## C7H7NO6Sr (space group P-1)
r2SCAN+rVV10 results
mean atomic volume: 10.1 Å^3/atom
experimental value: volume = 10.44 Å³/atom (293 K, diffraction)

## Ba2Mn3As2O2 (space group I4/mmm)
DFT (r2SCAN) results
remark: not the ground state; doubtful: it relaxed to a cell whose proportions differ from the given one's by over 8%
mean atomic volume: 20.1 Å^3/atom

## ordered Mo₀.₅W₀.₅O₃ (space group #85)
rev-vdW-DF2 results
mean atomic volume: 13.5 Å^3/atom

## Ge₂NbV₂ (space group #127)
hybrid DFT (HSE06) results
mean atomic volume: 14.7 Å^3/atom

## IrTi (space group #65), +1.5% isotropic strain within the (001) plane
vdW-DF-C09 results
mean atomic volume: 14.9 Å^3/atom
experimental value: unstrained IrTi (P4/mmm): volume = 15.21 Å³/atom (diffraction)

## Sr2CaCl6 (space group C2/m)
DFT (r2SCAN) results
mean atomic volume: 28.1 Å^3/atom

## CCr₂N (space group #12), SL with (m, n) = (2, 2)
DFT (PBEsol) results
mean atomic volume: 8.0 Å^3/atom

## AlGa₃N₂P₂ (space group #156), -0.75% axial strain in the [112̄0] direction
PET-OMat-S (machine-learned potential) results
mean atomic volume: 16.0 Å^3/atom